Simulation summary

HSE06@PBE gives the (001) surface of GeSiO4 (P21/c) (7.0 Å film) a computed smallest valence-to-conduction band gap at the same k-point of 4.882 eV.
DFT (r2SCAN) predicts that SrAgTeF (#129) has an electron–LO-phonon coupling constant αe of 1.25, an e⁻ polaron binding energy of 32 meV, an electron effective mass including polaronic renormalisation of 0.32 m0 and a ⟨ħω_LO⟩ of 25 meV.
r2SCAN+rVV10 predicts that the (101) facet of InGeTe2 (#14) has a surface energy σ of 0.25 J m⁻².
DFT (r2SCAN) predicts that CoRh3Cu4Al8 (#44) (+1.5% biaxial strain in the (001) plane) has a cell volume per atom of 13.2 Å³/atom.
r2SCAN+U predicts that Y2VO5 (C2/c) (remark: without LO-TO splitting) has a highest optical phonon frequency at Γ of 813 cm-1.
DFT (r2SCAN) predicts that NaAg2 (Fd-3m) has a bulk elastic modulus of 54 GPa.
DFT (r2SCAN) gives Hf3GaC2 (#194) a pressure coefficient of the highest-frequency mode of 3.9 cm-1/GPa, a mode Grüneisen parameter of the highest-frequency phonon of 1.07, a minimum mode Grüneisen parameter γ_min (ω ≥ 50 cm-1) of 0.9 and a modulus of volume elasticity of 169 GPa.
DFT (r2SCAN) gives Sc2Rh4Ir2B (#139) a resistivity–mean free path product along the worst axis of 10.5 ×10⁻¹⁶ Ω m².
DFT (r2SCAN) gives SrPdCuGa2 (#129) a cell volume per atom of 19.1 Å³/atom.
DFT (r2SCAN) gives Pt2NiAl (Fm-3m) a wavelength of the dip in R(λ) of 590 nm and a R_min at the reflectivity dip of 40 %.
DFT (LDA) gives Ti2Ru3BiSb (#160) (1 + 1 superlattice) (remark: doubtful: it includes the strain energy of another functional's geometry) an E_form of -0.36 eV per atom.
DFT (PBEsol) predicts that a neutral Ba vacancy (site 2 of 2) in Ba3HfTi2O9 (P-3m1) (30-atom cell) (remark: doubtful: the moment doesn't fit the electron count, so bands are partly filled on this k-mesh) has a total spin moment per cell of 1.89 Bohr magnetons and a highest spin magnetic moment among all atomic sites of 0.287 Bohr magnetons.
DFT (r2SCAN) predicts that Y3Au4Al4 (Immm) has a plasma energy of 4.14 eV, an rms electron group velocity at EF of 5.12 ×10⁵ m/s, a λ × ρ0 of 15.5 ×10⁻¹⁶ Ω m², a min. plasma freq. of 3.27 eV, a largest principal value of ωp of 5.18 eV and a product of resistivity and electron mean free path along the most favourable axis of 9.46 ×10⁻¹⁶ Ω m².
r2SCAN+rVV10 with HSE06 band edges gives Te on Zn's site in ZnTe (F-43m) (in the growth that favours it most) an energy of formation for net charge +2 with the electron chemical potential at the VBM of 1.17 eV, an energy of formation for net charge +1 with the electron chemical potential at the VBM of 1.33 eV, an energy of formation for net charge 0 with the electron chemical potential at the VBM of 1.92 eV, an energy of formation for net charge -1 with the electron chemical potential at the VBM of 3.34 eV and an energy of formation for net charge -2 with the electron chemical potential at the VBM of 4.84 eV.
GAM predicts that InSn3 (I-42d) has a computed Eg of 0.00 eV.
an optimally tuned hybrid (PBE-based) gives KGe5P7 (P2/m) a tuned SR EXX fraction of 23.7 % and a spread of the Wannier function used for tuning of 3.45 Å².
DFT (r2SCAN) predicts that NaKInGaF6 (F-43m) (+4.5% shear strain between [001] and [110]) has a lowest zone-centre optic mode frequency (negative when imaginary) of 29.50 cm-1.
DFT (r2SCAN) gives SrMn2O6 (#162) a Curie transition temperature of 367 K, a mean-field critical temperature of 674 K, a Weiss temperature θW of 674 K and a magnon band width of 351 meV.
HSE06 + SOC predicts that Si7C (#215) has an electron DOS effective mass of 0.22 m0, an effective density of states at the conduction band edge at 300 K of 2.6e+18 cm⁻³, a hole effective mass mp* of 0.38 m0, a mh* (DOS) of 0.69 m0 and an effective valence band density of states (300 K) of 1.4e+19 cm⁻³.
PET-OMAD-S (machine-learned potential) predicts that YLiSTe (R-3m) has a Voigt–Reuss–Hill shear modulus of 19.23 GPa, a modulus of elasticity (Hill average) of 50.87 GPa, an elastic stiffness coefficient c11 of 71.07 GPa, an elastic stiffness coefficient c12 of 42.13 GPa, an elastic stiffness coefficient c13 of 32.67 GPa and an elastic stiffness coefficient c33 of 72.97 GPa.
r2SCAN+rVV10 gives C28H28CuN2O8 (#2) an average Bader charge of N of -1.32 e, an average Bader charge of H of 0.14 e, an average Bader charge of Cu of 1.22 e, an average Bader charge of C of 0.26 e and an average Bader charge of O of -1.23 e.
DFT (r2SCAN) predicts that SrPt3Zn2 (#191) (remark: metallic, and in good metals electrons carry most of the heat) has a κe (Wiedemann–Franz, 300 K) of 73 W/m-K, a ratio of bulk modulus to shear modulus of 2.08, a longitudinal speed of sound of 4.25 km s⁻¹, a shear-wave speed cs of 2.30 km s⁻¹, a mean sound speed of 2.56 km s⁻¹, a characteristic Debye temperature Θ of 291 K and a minimal lattice thermal conductivity (k_min) of 0.71 W/m-K.
DFT (r2SCAN) gives BiMgS2Br (C2/m) an electron DOS effective mass of 0.81 m0, an effective density of states at the conduction band edge at 300 K of 1.8e+19 cm⁻³, an energy difference between the first and second conduction bands of 0.45 eV, a hole effective mass mp* of 1.7 m0, a mh* (DOS) of 2.4 m0 and an effective valence band density of states (300 K) of 9.6e+19 cm⁻³.
r2SCAN+rVV10 predicts that CaInBr3 (#63) has a splitting of the top two valence bands of 0.41 eV.
r2SCAN+rVV10 with HSE06 band edges gives the Gd2BiO2(101)/SrZn2P2(0001) contact (remark: this method failed a lab check: a barrier's change between two metals on one substrate; 4f levels left out) an n-SBH of 1.29 eV and a p-SBH of 0.152 eV.
DFT (r2SCAN) predicts that SrTiO3 (#74) has a cell volume per atom of 11.9 Å³/atom. When SrTiO3 (Pm-3m) is measured, the volume is 11.91 Å³/atom (diffraction).
r2SCAN shifted to the HSE06 gap gives Sc2Zr8O19 (#115) an energy at which direct absorption first reaches 1 per micrometre of 5.12 eV, a computed absorption onset relative to the band gap of 0.99 eV, an energy at which direct absorption first reaches 10 per micrometre of 5.70 eV, a 589 nm absorption coefficient due to k-conserving transitions of 0.00 per μm and a photovoltaic efficiency limit of a 0.5 μm film from direct optical transitions of 0.0 %.
r2SCAN+rVV10 gives a neutral V_In center in InAlSbAs (#160) a change in net spin moment caused by a single vacancy of 0.95 Bohr magnetons.
DFT (r2SCAN) predicts that melt-quenched amorphous 41.8Ta2O5-58.2GeO2 (mol%) (remark: a learned potential made the glass) has an εs of 12.895.
DFT (r2SCAN) gives AgMg5O6 (#12) an effective mass of holes in the b direction of 5.9 m0, a mh* (6° from c) of 8.0 m0 and a mh at 6° to the (100) plane normal of 9.5 m0.
DFT (r2SCAN) gives In3Ga4Sn2 (#2) an average Bader volume per In atom of 26.2 Å^3, an average Bader volume per Ga atom of 20.7 Å^3 and an average Bader volume per Sn atom of 27.2 Å^3.
r2SCAN+U predicts that Mn2CrO5 (#13) has a single-crystal elastic constant C44 of 114 GPa, a single-crystal elastic constant C55 of 67.8 GPa, a single-crystal elastic constant C66 of 103 GPa, a single-crystal elastic constant C15 of 1.1 GPa, a single-crystal elastic constant C25 of -0.3 GPa and a single-crystal elastic constant C35 of -11.5 GPa.